HSEsol predicts that tetragonal CdZnTe₂ (space group I-42d, #122) has an enthalpy of formation of -0.56 eV atom⁻¹.
r2SCAN+rVV10 gives Cs2Sn2As2Se (space group C2/m) an enthalpy of formation of -0.58 eV atom⁻¹.
r2SCAN meta-GGA predicts that orthorhombic TiWP₂ (space group Imm2, #44) has an enthalpy of formation of -0.88 eV atom⁻¹.
r2SCAN+rVV10 predicts that rhombohedral CsRbCdSnCl₆ (space group R3, #146) has an enthalpy of formation of -1.75 eV atom⁻¹.
r2SCAN meta-GGA gives tetragonal Ni₁₂PtSb₃ (space group P4/mmm, #123) an enthalpy of formation of -0.08 eV atom⁻¹.
r2SCAN meta-GGA predicts that orthorhombic Pd₂SnSi (space group Pmc2₁, #26) has an enthalpy of formation of -0.43 eV atom⁻¹.
r2SCAN meta-GGA gives Cu2CdSiSe4 (space group I-42m) an enthalpy of formation of -0.47 eV atom⁻¹.
vdW-DF2 gives orthorhombic Hf₄N₄At₃Br (space group Fmm2, #42) an enthalpy of formation of -1.60 eV atom⁻¹.
r2SCAN+rVV10 gives BiPa2S6 (space group P-1) an enthalpy of formation of -1.50 eV atom⁻¹.
Experiment gives BaMg2 (Laves phase, P63/mmc) a formation enthalpy of -6.4 kJ/mol. GGA-PBEsol predicts that monoclinic BaMg₂ (space group C2/c, #15) has an enthalpy of formation of -0.05 eV atom⁻¹.
r2SCAN meta-GGA gives orthorhombic Sc₃ZnN (space group Cmmm, #65) an enthalpy of formation of -1.03 eV atom⁻¹.
BEEF-vdW predicts that SrMgCu2 (space group R-3m) has an enthalpy of formation of -0.12 eV atom⁻¹.
r2SCAN meta-GGA gives cubic ZrIn₃ (space group Pm-3m, #221) an enthalpy of formation of -0.28 eV atom⁻¹.
r2SCAN meta-GGA gives monoclinic KTaS₅ (space group P2₁/c, #14) an enthalpy of formation of -0.95 eV atom⁻¹.
r2SCAN meta-GGA gives orthorhombic SrCoAl₄ (space group Pmma, #51) an enthalpy of formation of -0.36 eV atom⁻¹.
r2SCAN+rVV10 gives monoclinic Cu₂VTe₃ (space group P2₁/m, #11) an enthalpy of formation of -0.27 eV atom⁻¹.
RPA@r2SCAN predicts that Pt4GeSi (space group P4/mmm) (remark: doubtful: it includes the strain energy of another functional's geometry) has an enthalpy of formation of -0.52 eV atom⁻¹.
r2SCAN meta-GGA gives orthorhombic Zr₃AuZn₃ (space group Imm2, #44) an enthalpy of formation of -0.35 eV atom⁻¹.
r2SCAN meta-GGA gives tetragonal Y₅Ru₂Au (space group I4/mcm, #140) an enthalpy of formation of -0.48 eV atom⁻¹.
PET-OMat-S (machine-learned potential) gives monoclinic Al₄NP₃ (space group Cm, #8) an enthalpy of formation of -0.67 eV atom⁻¹.
When Co2TiGa (Fm-3m) is measured, the formation enthalpy is -217 kJ/mol (at 298 K, by direct synthesis calorimetry). LAK predicts that L21 Co₂TiGa has an enthalpy of formation of -0.41 eV atom⁻¹.
GGA-PBEsol gives hexagonal CaAs (space group P-62m, #189) an enthalpy of formation of -1.09 eV atom⁻¹.
r2SCAN meta-GGA predicts that NaCdScF6 (space group P42nm) has an enthalpy of formation of -3.39 eV atom⁻¹.
r2SCAN meta-GGA gives monoclinic Sr₃Ce₂PaN₆ (space group C2/m, #12) an enthalpy of formation of -1.50 eV atom⁻¹.